First-principles data

r2SCAN+U predicts that Co3 Fe1 K1 O12 P3 [Pnnm, orthorhombic] has a μ_0M_s of 0.33 T.
r²SCAN gives Cr1 Ge3 Ni12 [P4/mmm, tetragonal] a μ_0M_s of 0.12 T and a degree of spin polarisation at the Fermi energy of 40 %.
r2SCAN+U gives delafossite cuprous ferrite a μ_0M_s of 0.00 T and an energetic preference for ferromagnetism over the lowest-lying alternative ordering of -10 meV per magnetic atom. Experimentally, CuFeO2 (R-3m) has a saturation moment per atom of 1.25 μB (delafossite, rhombohedral, powder, in a saturating field, 8 K, pulsed-field magnetization).
r²SCAN predicts that Fe3 Hf4 Mn1 [P4/mmm, tetragonal] has a μ_0M_s of 0.13 T and a degree of spin polarisation at the Fermi energy of -40 %.
r²SCAN predicts that SrMgZn [P-62m] has a μ_0M_s of 0.030 T and a degree of spin polarisation at the Fermi energy of 10 %.
r2SCAN+U predicts that Br5 Cs2 F1 U1 [Cm, monoclinic] has a μ_0M_s of 0.067 T.
r2SCAN+U predicts that O3 Rb2 V1 [Cmcm, orthorhombic] has a μ_0M_s of 0.11 T.
r2SCAN+rVV10 gives Cr2 K1 Te4 [P2/m, monoclinic] a μ_0M_s of 0.29 T and a degree of spin polarisation at the Fermi energy of 39 %.
r²SCAN gives Ba1 Cu2 F8 Rb1 [I-4, tetragonal] a μ_0M_s of 0.064 T and a degree of spin polarisation at the Fermi energy of 100 %.
r²SCAN gives Ag1 F6 Pd1 Tl2 [I4/m, tetragonal] a μ_0M_s of 0.072 T and a degree of spin polarisation at the Fermi energy of 100 %.
r²SCAN predicts that Cu1 Ge3 La2 [Pmm2, orthorhombic] has a μ_0M_s of 0.037 T and a degree of spin polarisation at the Fermi energy of -3 %.
r²SCAN predicts that C6 Mn21 Si2 [R3, rhombohedral] has a μ_0M_s of 0.18 T and a degree of spin polarisation at the Fermi energy of 7 %.
r²SCAN predicts that Al1 Sc2 Y1 [P4/mmm, tetragonal] has a μ_0M_s of 0.18 T and a degree of spin polarisation at the Fermi energy of 29 %.
r²SCAN gives As1 S1 U1 [P4/nmm, tetragonal] a μ_0M_s of 0.49 T and a degree of spin polarisation at the Fermi energy of 72 %. When it is measured, the saturation moment per atom is 0.39 μB (4.2 K, spontaneous moment from easy-axis magnetisation).
r²SCAN predicts that C2 Cu1 Na1 O6 [R-3, rhombohedral] has a μ_0M_s of 0.23 T.
r²SCAN predicts that Ga1 Hf1 Rh2 [Fm-3m, cubic] has a μ_0M_s of 0.078 T and a degree of spin polarisation at the Fermi energy of 19 %.